Computed values

With DFT-r2SCAN, we obtain for VCoNiZn (P4mm, tetragonal) a mean field temperature of 186 K and a magnon bandwidth of 179 meV.

Calculations on YSc₅Al₃ (P6₃/mcm, hexagonal) with DFT-r2SCAN yield a mean field temperature of 131 K, a Curie Weiss temperature of 131 K and a magnon bandwidth of 127 meV.

Calculations on HgMnBr₄ (R-3m, rhombohedral) with r2SCAN+U+rVV10 yield a mean field temperature of 17 K, a Curie Weiss temperature of 17 K and a magnon bandwidth of 3.0 meV.

Calculations on vanadium(IV) fluoride (C2/m, monoclinic) with r2SCAN+U+rVV10 yield a mean field temperature of 38 K and a Curie Weiss temperature of 38 K.

With r2SCAN+U, we obtain for Na2Mn3Cl8 (R-3m) a mean field temperature of 9.2 K and a Curie Weiss temperature of 6.8 K. In the lab, it shows a Curie-Weiss temperature of -4.6 K (from the magnetic susceptibility, on a powder).

With DFT-r2SCAN, we obtain for V3Cr3As2 (R32) a mean field temperature of 236 K, a Curie Weiss temperature of -492 K and a magnon bandwidth of 381 meV.